Computed values

When MnVAs$_{2}$ (space group P-3m1, no. 164) is calculated with r²SCAN, the atomic volume is 16.7 Å3/atom. When GeS$_{2}$ (space group I-42d, no. 122) (+2% biaxial strain in the (100) plane) is calculated with PBEsol+D3(BJ), the atomic volume is 22.1 Å3/atom. When unstrained GeS2 (I-42d) is measured, the volume is 22.88 Å³/atom (diffraction). We ran r²SCAN on CuPt$_{6}$Mn (space group P4/mmm, no. 123) and found that its atomic volume is 14.7 Å3/atom. We ran r²SCAN on Zn$_{5}$AgZr$_{4}$ (space group P4/mmm, no. 123) and found that its atomic volume is 17.8 Å3/atom.